Computed values

Crystal, Space group, Functional, Remark, Result, experiment
alpha-quartz-type iron phosphate, -, HSE06, -, largest atomic moment 3.88 μB; magnetisation 0.00 T; lead of parallel spins over the best other order -15 meV per magnetic atom, "FePO4 (Pnma): ordered moment 4.15 μB (for Fe, at 2 K, by neutron diffraction, on a powder)"
Y4TiSb5, "P-3m1, no. 164", r²SCAN+rVV10, the magnetic order is undecided, largest atomic moment 0.77 μB; magnetisation 0.04 T; size of the spin polarisation at Fermi level 7 %; lead of parallel spins over the best other order 2 meV per magnetic atom, -
CaFeB4, "Pbam, no. 55", r2SCAN, -, largest atomic moment 1.29 μB; magnetisation 0.00 T; size of the spin polarisation at Fermi level 0.00 %; lead of parallel spins over the best other order -43 meV per magnetic atom, -
CeMgAg, "P-62m, no. 189", r2SCAN, the magnetic order is undecided, largest atomic moment 1.13 μB; magnetisation 0.22 T; size of the spin polarisation at Fermi level 21 %; lead of parallel spins over the best other order 8 meV per magnetic atom, -
Ni4Pd6H, "Cmmm, no. 65", r2SCAN, -, largest atomic moment 1.06 μB; magnetisation 0.43 T; size of the spin polarisation at Fermi level 77 %; lead of parallel spins over the best other order 15.4 meV per magnetic atom, -
Mo15S19, "P6_3/m, no. 176", r2SCAN, the magnetic order is undecided, largest atomic moment 0.07 μB; magnetisation 0.01 T; size of the spin polarisation at Fermi level 17 %; lead of parallel spins over the best other order 1 meV per magnetic atom, -
Co2In2Si3, P-3m1, r2SCAN, -, largest atomic moment 0.95 μB; size of the spin polarisation at Fermi level 1 %, -
Mn6GePo4, "P4/nmm, no. 129", r²SCAN+rVV10, -, largest atomic moment 4.24 μB; magnetisation 0.00 T; lead of parallel spins over the best other order -321 meV per magnetic atom, -
Y2ZnRuO6, "P2_1/m, no. 11", r2SCAN, -, largest atomic moment 1.16 μB; magnetisation 0.00 T; lead of parallel spins over the best other order -9 meV per magnetic atom, -
K2LiTi5O12, "P1, no. 1", r²SCAN+U, the magnetic order is undecided, largest atomic moment 0.76 μB; magnetisation 0.04 T; lead of parallel spins over the best other order 0.0 meV per magnetic atom, -
NbV5Hg2, "P-4m2, no. 115", r2SCAN, the magnetic order is undecided, largest atomic moment 1.69 μB; magnetisation 0.12 T; size of the spin polarisation at Fermi level 6 %; lead of parallel spins over the best other order -85 meV per magnetic atom, -
Mn5FeIr3, Cmcm, r2SCAN, -, largest atomic moment 3.63 μB; magnetisation 0.00 T; size of the spin polarisation at Fermi level 0.00 %; lead of parallel spins over the best other order -213 meV per magnetic atom, -
Co21Ga2B6, "Fm-3m, no. 225", r2SCAN, -, largest atomic moment 2.09 μB; magnetisation 1.077 T; size of the spin polarisation at Fermi level 59 %; lead of parallel spins over the best other order 26 meV per magnetic atom, -
B2 FeCo, -, r2SCAN, -, largest atomic moment 3.09 μB; magnetisation 2.46 T; size of the spin polarisation at Fermi level 18 %; lead of parallel spins over the best other order 339 meV per magnetic atom, "ordered moment 2.9 μB (for Fe, ordered alloy, neutron diffraction and magnetometer), saturation magnetisation 2.433 T (wairauite)"
LiNb2VRh4Sb3Te, "P-42m, no. 111", r2SCAN, -, largest atomic moment 1.60 μB; magnetisation 0.05 T; size of the spin polarisation at Fermi level 100 %; lead of parallel spins over the best other order 9 meV per magnetic atom, -
VCrGe2, "Fm-3m, no. 225", r2SCAN, -, largest atomic moment 3.37 μB; magnetisation 0.13 T; size of the spin polarisation at Fermi level 3 %; lead of parallel spins over the best other order -253 meV per magnetic atom, -